1. EuIBr (Pnma): r²SCAN+rVV10 V/N 31.9 Å^3/atom; vs experiment: volume 32.41 Å³/atom (293 K, diffraction)
2. NiSeS (#198): PET-OMat-S (machine-learned potential) V/N 16.1 Å^3/atom
3. SrCaAu2Zn2 (P-3m1): r²SCAN V/N 23.4 Å^3/atom
4. Sr₂SnS₃ (#15): SevenNet-l3i5 (machine-learned potential) V/N 27.3 Å^3/atom
5. AgAuAl (#107): r²SCAN V/N 16.4 Å^3/atom
6. Mg₃ZnSi₄O₁₂ (#5): r²SCAN V/N 13.9 Å^3/atom
7. Hg₃ZnSTe₃ (#160), -1.2% isotropic strain within the (112̄0) plane: HSE V/N 30.7 Å^3/atom
8. CuCd2GaTe4 (I-4): HSE12s V/N 31.3 Å^3/atom
9. Y₃Pd₂In₃ (#189): HSE V/N 23.5 Å^3/atom
10. MgO (#136): r²SCAN+D3(BJ) V/N 12.2 Å^3/atom; vs experiment: MgO (Fm-3m): volume 9.34 Å³/atom (300 K, diffraction)
11. LiYAsH (#129): r²SCAN+rVV10 V/N 15.3 Å^3/atom
12. TaP (#109): vdW-DF2 V/N 17.0 Å^3/atom
13. AlCl₃ (#12): r²SCAN+rVV10 V/N 22.1 Å^3/atom; vs experiment: volume 22.09 Å³/atom (diffraction)
14. FeGaCl₅ (#15): r²SCAN+U+rVV10 V/N 25.2 Å^3/atom
15. CaAu₆Bi₂ (#156): r²SCAN V/N 21.4 Å^3/atom
16. Cu₄Zn₂Si₂SeS₇ (#6): GGA-PBEsol V/N 17.9 Å^3/atom
17. AgNiO₂ (#11): r²SCAN V/N 11.8 Å^3/atom; vs experiment: AgNiO2 (R-3m): volume 11.45 Å³/atom (diffraction)
18. C₄S₆ (#14), -1% isotropic strain within the (010) plane: HSE06+D3 V/N 20.4 Å^3/atom; vs experiment: unstrained C4S6 (P21/c): volume 19.62 Å³/atom (293 K, diffraction)
19. GaAl₂P₂As (#156), P = 0.5 GPa: PET-OMat-S (machine-learned potential) V/N 21.6 Å^3/atom
20. Nb₇S₈ (#156): r²SCAN V/N 16.9 Å^3/atom
21. L12 Ni₃Pd (#221): TPSS V/N 11.7 Å^3/atom
22. RbAlSbH (#156): SevenNet-0+D3(BJ) (machine-learned potential) V/N 26.8 Å^3/atom
23. cubic K₃AlF₆, initial space group: Immm: HSE V/N 16.0 Å^3/atom
24. RbK3Tl4Br8 (R-3m): r²SCAN+rVV10 V/N 36.2 Å^3/atom